Formula & Symmetry & Case & Theory & Remark & Result & measured \\
\hline
RbBaHgBr5 & No. 15 & - & r2SCAN+rVV10 & - & energy above the convex hull 108 meV/atom; crystal binding energy relative to isolated atoms 2.97 eV/atom; density ρ 4.21 g/cm^3; E_form (SOC) -1.571 eV/atom & - \\
AlSi2ON3 & P21/m & - & HSE06 & - & calculated smallest direct band-gap energy Eg,dir 5.22 eV & AlSi2ON3 (beta-sialon, P63/m): band gap 6.2 eV (ceramic) \\
LiMg6Ga3 & P63mc & - & r2SCAN, for the best-conducting or the mean polarisation & - & lowest plasmon energy for the electric field along the most conductive direction or averaged over directions 12.27 eV & - \\
MgHgSe2 & No. 31 & - & r2SCANh & - & E_form -0.9 eV/atom & - \\
InTa2F11 & No. 72 & - & r2SCAN & - & number of electrons in occupied 5s states per In atom 1.9; barycentre of the filled part of the In 5s band referenced to the valence band edge Ev -0.34 eV; number of electrons in occupied 5p states per In atom 0.3; barycentre of the filled part of the In 5p band referenced to the valence band edge Ev -5.19 eV; number of electrons in occupied 5d states per Ta atom 2.0; barycentre of the filled part of the Ta 5d band referenced to the valence band edge Ev -6.25 eV & - \\
CuMg30ZnO32 & No. 123 & - & r2SCAN+U & - & average volume of copper atoms by Bader partitioning 8.7 Å3; average volume of magnesium atoms by Bader partitioning 4.4 Å3; average volume of zinc atoms by Bader partitioning 8.6 Å3; average volume of oxygen atoms by Bader partitioning 13.9 Å3 & - \\
Ca2Nb2O7 & Cmc21 & - & r2SCAN & signs depend on the cell's orientation & piezoelectric coefficient e15 -0.84 C/m2; piezoelectric coefficient e24 2.25 C/m2; piezoelectric coefficient e31 0.86 C/m2; piezoelectric coefficient e32 0.38 C/m2; piezoelectric coefficient e33 -2.19 C/m2 & - \\
CaAs4 & No. 92 & - & r2SCAN+rVV10 & - & Pugh's ratio B/G 2.52; speed of sound (longitudinal) 3.97 km s⁻¹; transverse acoustic velocity 2.02 km s⁻¹; vm 2.27 km s⁻¹; TD 226 K; minimum lattice contribution to the thermal conductivity 0.50 W/m·K & - \\
Mg(0001) on BN(110) (zinc blende structure) & - & - & r2SCAN+rVV10 with HSE06 band edges & - & electron injection barrier 2.41 eV & - \\
Mg4NF5 & C2/m & - & r2SCAN & - & mean vibrational wavenumber of the Mg sublattice 330 1/cm; mean vibrational wavenumber of the N sublattice 569 1/cm; mean vibrational wavenumber of the F sublattice 281 1/cm & - \\
In2GaBi & No. 123 & - & r2SCAN+rVV10 & - & indium electric field gradient (Vzz) 3.60 ×10²¹ V/m²; EFG asymmetry parameter η at the In site 0.25; magnitude of CQ(In) 67.2 MHz; highest NQR transition frequency for In 11.1 MHz; gallium electric field gradient (Vzz) 2.96 ×10²¹ V/m²; EFG asymmetry parameter η at the Ga site 0.00 & - \\
TiNi2CuAl2 & No. 38 & - & HSE06 & - & DOS within ~0.4 eV of EF 0.493 states/eV per atom & - \\
cubic BaTiO3 & Pm-3m & - & revPBE & - & mean atomic volume 13 Å^3/atom & volume 12.86 Å³/atom (diffraction) \\
Ti2FeRh5B2 & P4/mbm & neutral Rh vacancy (4-fold site), 40-atom cell & HSE06 & - & DOS within ~0.4 eV of EF 0.290 states/eV per atom; maximum local spin moment 3.520 Bohr magnetons & - \\
zirconium silicon sulfide (ZrSiS) & No. 129 & (0 0 1) facet & r2SCAN & - & surface formation energy 0.4 J m⁻² & - \\
CaZrGeO5 & C2/c & +1.6% biaxial strain in the (001) plane & PBEsol & - & total energy per atom referenced to zero strain 4.079 meV/atom; ⟨σ∥⟩ (tension positive) 3.005 GPa & - \\
LaY3Mn4Si4 & No. 99 & - & r2SCAN & - & bulk modulus 79 GPa & - \\
RhAsS(0 1 0) slab & No. 29 & terminated by S over Rh, from the bulk band edges & r2SCAN & - & surface electron affinity (EA) 4.5 eV & - \\
NiGaTe2 & No. 122 & - & r2SCAN+rVV10 & - & number of electrons in occupied 3d states per Ni atom 8.9; EF-referenced center of mass of the occupied Ni 3d partial DOS -1.58 eV; number of electrons in occupied 4s states per Ga atom 1.3; EF-referenced center of mass of the occupied Ga 4s partial DOS -7.03 eV; number of electrons in occupied 4p states per Ga atom 1.9; number of electrons in occupied 5s states per Te atom 1.7 & - \\
Gd3GaO6(110) [Cmc21] deposited on Au2O3(010) [Fdd2] & - & - & r2SCAN+rVV10 & - & ideal work of separation (W_sep) 1.91 J m⁻²; shortest interatomic distance across the interface 1.98 Å; interface dipole -1.45 eV & - \\
Dy2Ni12P7 & P-6 & - & r2SCAN & - & mean Bader effective charge QB of Dy 1.62 e; mean Bader effective charge QB of Ni 0.10 e; mean Bader effective charge QB of P -0.64 e & - \\
TiAg & Imma & - & AM05 & - & magnetic moment 0.0 μB/atom & - \\
MgCd2NpO6 & P21/c & - & r2SCAN+U & - & magnetic moment 0.1 μB/atom & - \\
RbCoRhSe3 & No. 11 & - & r2SCAN & - & energy offset ΔE to the next same-spin valence band 0.05 eV & - \\
FeAl2O4 & Fd-3m & - & r2SCAN+U & in the listed cell's axes, as a mean over any domains of the calculated I4_1/amd structure & C11 276 GPa; C12 171 GPa; C13 171 GPa; C33 276 GPa; C44 123 GPa; C66 123 GPa & C11 266 GPa (hercynite, spinel, single crystal, 298 K), C12 182.5 GPa (hercynite, spinel, single crystal, 298 K), C44 133.5 GPa (single crystal, MHz ultrasonics) \\
Rb2Tl2RhO6 & No. 12 & - & r2SCAN & - & plasma frequency 1.21 eV; RMS Fermi velocity 1.65 ×10⁵ m/s; λ × ρ0 62.6 ×10⁻¹⁶ Ω m²; smallest principal plasma frequency 0.24 eV; ωp,max 1.50 eV; ρλ along the most favorable axis 40.6 ×10⁻¹⁶ Ω m² & - \\
CaMnSnO4 & No. 74 & - & r2SCAN+U & - & elastic modulus c44 54.1 GPa; elastic modulus c55 57.3 GPa; elastic modulus c66 12.8 GPa & - \\
K2InPuO6 & No. 225 & - & r2SCAN+U & - & magnitude of the Pu spin magnetic moment with spin-orbit coupling 1.14 Bohr magnetons & - \\
half-Heusler ZrNiGe & - & +1.5% (001) biaxial strain & PET-OMat-S (machine-learned potential) & - & lowest zone-center optical phonon frequency (negative if imaginary) 197.7 1/cm; Tr(κL)/3 at 300 K 15.53 W/m·K; κL (⊥ c, 300 K) 15.07 W/m·K; κL along the c axis at 300 K 16.46 W/m·K; average lattice thermal conductivity of the isotopically pure crystal at 300 K 17.66 W/m·K & - \\
iron trifluoride (FeF3) & No. 191 & - & r2SCAN+U & - & iron electric field gradient (Vzz) -0.71 ×10²¹ V/m²; EFG asymmetry parameter η at the Fe site 0.66 & - \\
chalcopyrite zinc tin arsenide & - & under uniaxial strain of +2.4% in the [110] direction & r2SCAN & - & mean atomic volume 26 Å^3/atom & unstrained ZnSnAs2 (I-42d): volume 25.04 Å³/atom (diffraction) \\
Na3In3RuO8 & R-3m & - & r2SCAN & - & magnetic moment 0.0 μB/atom & - \\